As measured, Pb2O3 (P21/c) has a volume of 15.28 Å³/atom (diffraction). At the r²SCANh level, Pb2O3 (P21/c) shows a volume of 15.5 Å³ per atom.
According to r²SCAN+rVV10, Na3InSb2 (P2_1/c, no. 14) has a hole mass (along b) of 0.19 m_e, a hole mass (at 20° from a) of 0.81 m_e and a hole mass (at 10° from [101]) of 2.2 m_e.
At the PBEsol+SOC level, Nb2FeMn (Fm-3m, no. 225) shows a calculated band gap of 0.00 eV.
According to r²SCAN with HSE06 band edges, NbO/SiGe (110) (remark: this method failed its lab check) has an electron barrier of 0.98 eV and a hole barrier of 0.05 eV.